First-principles data

r2SCAN+U predicts that FeO₄Pt [#109] has a logarithmic volume derivative of the magnetic moment of 0.26 and a bulk modulus under hydrostatic loading of 214 GPa.
r2SCAN+rVV10 predicts that BaCuLaSe₃ [#62] (at 300 K) has an upper cut-off frequency enclosing 50% of the integrated spectral thermal conductivity κ(ω) of 39 cm-1 and an upper cut-off frequency enclosing 90% of the integrated spectral thermal conductivity κ(ω) of 107 cm-1.
r²SCAN gives a (202̄3) slab of COsTa₂ [#194] a surface energy σ of 2.65 J/m2.
Measurements on Br9Cs3Sb2 (P-3m1) find an optical gap of 2.3 eV (powder). r2SCANh predicts that trigonal Br₉Cs₃Sb₂ has a computed minimum vertical gap between the valence and conduction bands of 2.59 eV and a volumetric mass density of 4.19 g/cm^3.
MS2 predicts that Fe2Rh3Ge [P-3m1] (on the lattice of Fe2Co3Ge) has a computed electronic band gap of 0.00 eV.
r²SCAN gives Hf₂Mg₂Sc₃ [#65] a DOS at EF with SOC of 0.66 per eV per atom and a cohesive energy with SOC of 3.88 eV atom⁻¹.
r²SCAN predicts that Ca2GeO4 [P21/c] has a single-crystal elastic constant C46 of -9.6 GPa.
r²SCAN predicts that CaGa₂Pd₅ [#71] has an unscreened Drude plasma energy of 4.59 eV, a lowest bare plasma energy over all polarisations of 3.59 eV, a plasmonic quality factor −ε1/ε2 at 633 nm of 0.18, an αs (opaque sample) of 38 %, a T_lum (film thickness 10 nm) of 22 % and a hyperbolic window width of 0.00 eV.
r2SCAN with HSE06 band edges predicts that Mg on Ho's site in CsK2Ho(PO4)2 [P-3m1] (remark: further charges may be stable) has a number of unpaired electrons outside 4f shells in charge state 0 of 1 and a number of unpaired electrons outside 4f shells in charge state -1 of 0.00.
r²SCAN predicts that Ir₂NiRu [#47] has a Ni 3d projected DOS at the Fermi level (states/eV per Ni atom) of 1.13, a Ru 4d projected DOS at the Fermi level (states/eV per Ru atom) of 0.90 and an Ir 5d projected DOS at the Fermi level (states/eV per Ir atom) of 0.85.
r²SCAN predicts that La4NS3Cl3 [P63mc] has a single-crystal elastic constant C11 of 91.9 GPa, a single-crystal elastic constant C12 of 50.8 GPa, a single-crystal elastic constant C13 of 35.8 GPa, a single-crystal elastic constant C33 of 112 GPa and a single-crystal elastic constant C44 of 18.1 GPa.
r2SCAN+rVV10 gives LiGdBr4 [I41/a] an E above hull of 33 meV per atom, an energy of cohesion of 3.93 eV atom⁻¹ and a volumetric mass density of 4.95 g/cm^3.